DFT results

Crystal; Space group; Case; Method; Volume [Å³ per atom]; lab value
Ba2FeCmO6; Fm-3m; -; r²SCAN+U; 14.4; -
B4N4Zn; P31m; spin polarization neglected; DFT (r2SCAN); 12.4; -
IrRu5; P-62m; -; DFT (r2SCAN); 13.6; -
aluminum arsenate (AlAsO4); Cmmm; -; DFT (LDA); 8.9; AlAsO4 (P3121): volume = 13.63 Å³/atom (293 K, diffraction)
In3Ir2Mg3Rh; P-62m; -; DFT (PBEsol); 17.2; -
Cu2Ga2Sc; Immm; -; DFT (r2SCAN); 15.3; -
NiSe3Sn; C2/m; -; rev-vdW-DF2; 25.0; -
LaNiO2; P4/mmm; -; r²SCAN+U, at 300 K with vibrations; 13.4; -